Simulation summary

When LiMnVO4 (Pc, #7) is calculated with r2SCAN+U, the density is 3.05 g/cm³ and the E_compound − E_competing phases is 51 meV atom⁻¹. We ran DFT (r2SCAN) on 3C-BaRuO3 and found that its maximum local magnetic moment is 1.20 Bohr magnetons, its net magnetization is 0.39 T, its abs((N_↑ − N_↓)/(N_↑ + N_↓)) at EF is 60 % and its min(E_non-FM) − EFM is 82 meV per magnetic atom. Measurements on it find a saturation moment per atom of 0.16 μB (3C cubic perovskite). We ran DFT (PBEsol) on LiMgPdPt (F-43m, #216) and found that its intrinsic (phonon-limited) resistivity along the easy transport direction at 300 K is 3.06 μΩ cm, its ratio of the resistivity along the least conductive direction to that along the most conductive is 1.00, its Ziman resistivity ρe-ph at T = 77 K is 0.57 μΩ cm, its phonon-limited TCR at 300 K is 0.36 % per K, its electron mean free time in the Drude model at 300 K is 34.7 fs and its plasma frequency (PBEsol) is 6.79 eV. When ordered LiMgHg0.5Cd2.5 (R-3m, #166) is calculated with DFT (r2SCAN), the density is 6.91 g/cm³, the cohesive energy per atom is 1.43 eV atom⁻¹ and the total density of states (TDOS) at EF is 0.27 per eV per atom. We ran DFT (r2SCAN) on Ca2Fe3O3S2 (P4/mmm, #123) and found that its ΔEf is -1.74 eV atom⁻¹. When ErPt2B2C (I4/mmm, #139) is calculated with DFT (r2SCAN) (remark: 4f moments left out), the magnetization M is 0.00 μB per atom. When CaNi2CuIn2 (P6/mmm, #191) is calculated with DFT (r2SCAN), the magnetization M is 0.00 μB per atom. When NaO3 (Imm2) is calculated with r2SCAN+rVV10, the mean atomic volume is 12.7 Å3/atom. When NaO3 (Imm2) is measured, the volume is 13.33 Å³/atom (diffraction). We ran DFT (PBE) on EuPtSi3 (I4mm, #107) and found that its magnetization M is 0.00 μB per atom. Experimentally, it has a saturation moment per atom of 1.36 μB (tetragonal BaNiSn3-type, single crystal, in a saturating field, 2 K, magnetization). When ordered Rb0.5Na0.5Au (I4/mcm, #140) is calculated with r2SCAN+rVV10, the calculated energy band gap is 0.68 eV. When AgCaF4 (I4/mcm) is calculated with DFT (r2SCAN), the density is 4.53 g/cm³, the E_compound − E_competing phases is -12 meV atom⁻¹ and the cohesive energy per atom is 4.21 eV atom⁻¹. When ordered Sc0.25Ga0.25Al0.5N (P-42m, #111) (+3.6% (001) biaxial strain) is calculated with MACE-MPA-0 (machine-learned potential), the lowest ω_opt(Γ) (< 0 if imaginary) is 181.9 cm⁻¹.